{"compound": "potassium neptunium molybdenum oxide K₄Np₃MoO₁₂", "space_group": "C2/m", "method": "r2SCAN+U", "field gradient Vzz (Mo) [×10²¹ V/m²]": 1.40, "field gradient's asymmetry (Mo)": 0.70, "quadrupole coupling size (Mo) [MHz]": 0.744, "highest NQR line (Mo) [MHz]": 0.207}
{"compound": "niobium copper germanide NbCuGe₂", "space_group": "P4/nmm", "method": "r²SCAN", "states at the Fermi level [per eV per atom]": 0.26}
{"compound": "CsRbCo2Br8", "space_group": "P-1", "method": "HSE06", "sizes of the largest moments within atomic spheres (Co) [μB]": 2.87, "sizes of the largest moments within atomic spheres (Br) [μB]": 0.16}
{"compound": "cesium potassium zirconium fluoride Cs₂KZrF₆", "space_group": "R3̄", "method": "r2SCAN shifted to the HSE06 gap", "refractive index at long wavelengths": 1.57, "electronic permittivity": 2.48, "refractive index at 589 nm": 1.62, "birefringence at long wavelengths": 0.127, "birefringence at 589 nm": 0.246, "onset of direct absorption at 1 per μm [eV]": 2.05}
{"compound": "C₇H₈ClNO₆", "space_group": "P1̄", "method": "r2SCAN+rVV10", "elastic constant (C24) [GPa]": 1.7, "elastic constant (C25) [GPa]": -1.8, "elastic constant (C26) [GPa]": 9.8, "elastic constant (C34) [GPa]": -2.4, "elastic constant (C35) [GPa]": -3.0, "elastic constant (C36) [GPa]": 3.3}
{"compound": "La₂Zr₂O₅Se₂", "space_group": "I4/mmm", "method": "r²SCAN", "calculated band gap [eV]": 2.2}
{"compound": "bismuth sulfide Bi₂S₃", "space_group": "C2/m", "method": "r2SCAN+rVV10", "gap slope with pressure [meV/GPa]": -79.3, "calculated gap slope with log volume [eV]": 1.63, "calculated least direct gap slope with log volume [eV]": 1.26, "hydrostatic bulk modulus [GPa]": 20.5, "measured": "Bi2S3 (Pnma): bulk modulus 36.6 GPa (pressure-volume equation of state)"}
{"compound": "ZnVTeO₆", "space_group": "C2/c", "method": "r²SCAN", "energy above hull [meV/atom]": 87, "cohesive energy [eV/atom]": 4.50, "density [g/cm³]": 5.71, "formation energy with spin-orbit coupling [eV/atom]": -1.668}
{"compound": "C7H8Br2", "space_group": "P-1", "method": "r2SCAN+rVV10", "elastic constant (C44) [GPa]": 6.1, "elastic constant (C55) [GPa]": 5.0, "elastic constant (C66) [GPa]": 5.3, "elastic constant (C14) [GPa]": 2.8, "elastic constant (C15) [GPa]": 0.0, "elastic constant (C16) [GPa]": 0.2}
{"compound": "glassy Hf–Zr–O (29 at.% Hf, 4.3 at.% Zr and 66.7 at.% O)", "method": "r2SCAN+rVV10", "remark": "a learned potential made the glass", "mean Born charge (Hf) [e]": 5.00, "mean Born charge (O) [e]": -2.50, "mean Born charge (Zr) [e]": 5.15}
{"compound": "strontium gadolinium oxide SrGd₂O₄", "space_group": "Pnma", "method": "HSE06", "calculated least direct gap [eV]": 5.07, "calculated band gap with spin-orbit coupling [eV]": 5.03}
{"compound": "Sc₂CoAg intermetallic", "space_group": "P4/mmm", "method": "r²SCAN", "plasma frequency [eV]": 4.35, "rms Fermi velocity [×10⁵ m/s]": 4.69, "resistivity times mean free path [×10⁻¹⁶ Ω m²]": 13.3, "lowest plasma frequency [eV]": 3.10, "highest plasma frequency [eV]": 4.85, "resistivity times mean free path along best axis [×10⁻¹⁶ Ω m²]": 11.4}